Simulation summary

Q: What does HSE06@PBE give for hexagonal ordered GaSe<sub>0.25</sub>S<sub>0.75</sub> [#187]?
A: The computed band gap is 2.09 eV.

Q: What does r²SCAN give for Na3LaAl2P4 [Cm]?
A: The computed band gap is 1.49 eV.

Q: What does r²SCAN give for monoclinic TlLu<sub>5</sub>S<sub>8</sub> [#12]?
A: The computed band gap is 2.32 eV.

Experiment gives Mg2SiO4 (forsterite, olivine, Pnma) a band gap of 8.8 eV (approximate).
Task: estimate the HSE06@PBE result for cubic Mg<sub>2</sub>SiO<sub>4</sub> [#227].
Answer: computed band gap 6.95 eV

Task: estimate the HSE06@PBE result for trigonal ordered ZnS<sub>0.5</sub>Se<sub>0.5</sub> [#156] (-1.5% (0001) biaxial strain).
Answer: computed band gap 2.64 eV

Task: estimate the HSE06 result for monoclinic W<sub>2</sub>O<sub>3</sub>Cl<sub>4</sub> [#12].
Answer: computed band gap 0.00 eV

Measurements on LiCl (NaCl structure, Fm-3m) find a band gap of 9.4 eV.
Task: estimate the HSE06 result for wurtzite LiCl.
Answer: computed band gap 7.42 eV

Q: What does HSE06 give for hexagonal Ag<sub>2</sub>SnTe<sub>2</sub> [#194]?
A: The computed band gap is 0.73 eV.

Task: estimate the r2SCAN+D3(BJ) result for InGaPSb [P4mm].
Answer: computed band gap 0.00 eV

Task: estimate the r2SCAN+rVV10 result for hexagonal K<sub>2</sub>TiH<sub>6</sub> [#189].
Answer: computed band gap 3.32 eV

In experiments on unstrained GeTe (distorted rock salt, R3m), the band gap is 0.6 eV.
Task: estimate the mBJ result for α-GeTe (+1.2% (0001) biaxial strain).
Answer: computed band gap 0.75 eV

Q: What does HSE06 give for orthorhombic ThSnTe<sub>4</sub> [#36]?
A: The computed band gap is 1.13 eV.

Task: estimate the LDA result for monoclinic ordered WGe<sub>0.5</sub>Si<sub>1.5</sub> [#6] (+1.5% strain applied along the [001] axis).
Answer: computed band gap 0.00 eV

When unstrained ZnS (sphalerite, F-43m) is measured, the band gap is 3.67 eV.
Task: estimate the GW (G₀W₀@PBE) result for zinc-blende ZnS [F-43m] (-3% biaxial strain in the (001) plane).
Answer: computed band gap 3.40 eV

Task: estimate the PBE result for rhombohedral ordered Rb<sub>0.5</sub>K<sub>0.5</sub>SiH<sub>3</sub> [#166].
Answer: computed band gap 2.59 eV

Task: estimate the HSE06 result for trigonal MnSbTe<sub>2</sub>Br [#156].
Answer: computed band gap 1.22 eV

Task: estimate the PBE result for rhombohedral Al<sub>4</sub>Nb<sub>3</sub>C<sub>6</sub> [#166].
Answer: computed band gap 0.00 eV

Task: estimate the r²SCAN result for Y12Ru2Cu2Ag3 [Immm].
Answer: computed band gap 0.00 eV

In experiments on CdAl2S4 (I-4), the optical gap is 3.94 eV (assuming a direct transition, at 85 K, from optical transmittance and reflectance, on a single crystal).
Q: What does an optimally tuned hybrid with spin-orbit coupling give for defect chalcopyrite CdAl<sub>2</sub>S<sub>4</sub> [#82]?
A: The computed band gap is 4.92 eV.

Task: estimate the HSE06 result for trigonal IrTeI [#156].
Answer: computed band gap 1.40 eV

Q: What does r²SCAN give for monoclinic CaReN<sub>3</sub> [#9]?
A: The computed band gap is 1.61 eV.

Task: estimate the HSE06 result for CsTl3F4 [R3m].
Answer: computed band gap 3.68 eV

When PbGeO3 (phase not stated) is measured, the optical gap is 3.94 eV (powder, nanostructure, flower-like microstructures of nanorods 100-300 nm wide, optical absorption edge).
Task: estimate the HSE06 result for rhombohedral PbGeO<sub>3</sub> [#148].
Answer: computed band gap 4.12 eV

Task: estimate the r2SCAN+D4 result for ZrI3 [Pmmn].
Answer: computed band gap 0.36 eV

Task: estimate the HSE06 result for monoclinic SiTeSe [#9].
Answer: computed band gap 2.25 eV

Task: estimate the r2SCAN+rVV10 result for tetragonal Nb<sub>3</sub>ICl<sub>6</sub> [#139].
Answer: computed band gap 0.72 eV

Experimentally, unstrained YPdBi (F-43m) has a band gap of 0.1 eV (4.6 K, scanning tunnelling spectroscopy).
Task: estimate the PBEsol0 result for cubic YPdBi [#216] (same cell size and shape as YNiBi).
Answer: computed band gap 1.05 eV

Task: estimate the HSE06@PBE result for monoclinic YTaS<sub>4</sub> [#13].
Answer: computed band gap 1.98 eV

Q: What does PBE0 give for monoclinic NaBaBO<sub>3</sub> [#12]?
A: The computed band gap is 6.23 eV.

Q: What does HSE06 give for triclinic As<sub>2</sub>Te<sub>10</sub>Cl<sub>4</sub> [#1]?
A: The computed band gap is 1.25 eV.

Task: estimate the HSE06 result for trigonal LiRhSe<sub>2</sub> [#164].
Answer: computed band gap 1.16 eV

Task: estimate the HSE06+D3 result for Pb2TeI2 [R-3m].
Answer: computed band gap 1.91 eV